Computed values

When Ir2Co5 (space group C2/m) is calculated with r2SCAN, the volume is 12.2 Å³ per atom. When LaIBr2 (space group Cmcm) is calculated with r²SCAN+rVV10, the volume is 32.4 Å³ per atom. When Li5GeP3 (space group P21/c) is calculated with r2SCAN, the volume is 15.9 Å³ per atom. We ran HSE06 on In3AlGaPAs4 (space group C2) and found that its volume is 25.4 Å³ per atom. When InPd5Sc4 (space group P4/mmm) is calculated with r2SCAN, the volume is 17.8 Å³ per atom. We ran r2SCAN on ordered Nb3Al0.5Ga0.5 (space group Pm-3) and found that its volume is 17.3 Å³ per atom. We ran r²SCAN+U on Ni4Cu3LaO12 (space group Im-3) and found that its volume is 9.5 Å³ per atom. When Laves phase Fe3U2Ge is calculated with r2SCAN, the volume is 15.6 Å³ per atom. When ordered Ba0.2Sr0.8Mg (space group P4/mmm) is calculated with r2SCAN, the volume is 37.9 Å³ per atom. We ran r2SCAN on ZnIr3Y3 (space group Cmcm) and found that its volume is 20.5 Å³ per atom. When vanadyl difluoride (space group Cc) is calculated with r²SCAN+U, the volume is 12.4 Å³ per atom. When Bi2YSbO8 (space group Cmmm) is calculated with r2SCAN, the volume is 14.3 Å³ per atom. When Zn2La6Ca (space group C2/m) is calculated with r2SCAN, the volume is 32.7 Å³ per atom. When dinitrogen monoxide (space group Pnma) (P = 4 GPa) is calculated with HSE06+D3, the volume is 12.4 Å³ per atom. When pyrochlore Lu2Ti2O7 (space group Fd-3m) (+0.5% uniaxial strain along [001]) is calculated with PBEsol, the volume is 11.3 Å³ per atom. We ran r2SCAN on CuNi3Y2P4 (space group P-4m2) and found that its volume is 14.4 Å³ per atom. When Ti5Tc3 (space group P4/mmm) is calculated with r2SCAN, the volume is 15.6 Å³ per atom. We ran PBEsol on Sr2Ba2P2O (space group I4/mmm) and found that its volume is 27.5 Å³ per atom. We ran r2SCAN on Ti4Cd2N3 (space group R-3m) and found that its volume is 12.7 Å³ per atom. We ran HSE06 on LaPtSi2 (space group Cmcm) and found that its volume is 19.5 Å³ per atom. We ran r²SCAN+rVV10 on PdNi2W3Ti6 (space group Immm) and found that its volume is 14.7 Å³ per atom. We ran r2SCAN on W2Nb5 (space group R-3m) and found that its volume is 17.3 Å³ per atom. When ordered In0.5Ga0.5As0.25P0.5Sb0.25 (space group P2) (P = 0.5 GPa) is calculated with PBEsol+D3, the volume is 25.1 Å³ per atom. When Ta2Ge3 (space group C2/m) is calculated with PBEsol, the volume is 16.3 Å³ per atom. We ran PBEsol+D3(BJ) on CClN (space group Pmmn) (at 1.5 GPa) and found that its volume is 16.4 Å³ per atom. Measurements on CClN (Pmmn) at ambient pressure find a volume of 21.63 Å³/atom (diffraction). When Ga3Pt9B4 (space group P-62c) is calculated with r2SCAN, the volume is 13.5 Å³ per atom. When it is measured, the volume is 13.21 Å³/atom (diffraction). When ordered Sn0.375Ge0.625 (space group Cm) ((001)-plane biaxial strain: +3%) is calculated with HSE06, the volume is 28.4 Å³ per atom. When Cs2Sr2PBi (space group P4mm) ((100)-plane biaxial strain: -1.5%) is calculated with r2SCAN, the volume is 43.6 Å³ per atom. When AgMoCl6 (space group R-3) (-1% [1-100] uniaxial strain) is calculated with PET-OMat-S (machine-learned potential), the volume is 25.2 Å³ per atom. When Zn6Cu12PbGe5S24 (space group C2) is calculated with r²SCANh, the volume is 18.9 Å³ per atom. When S (space group Cmcm) is calculated with HSE06+D3, the volume is 25.8 Å³ per atom. As measured, S (Fddd) has a volume of 25.78 Å³/atom (diffraction). When V6Mg2Cu4O21 (space group P1) is calculated with r²SCAN+U, the volume is 13.4 Å³ per atom.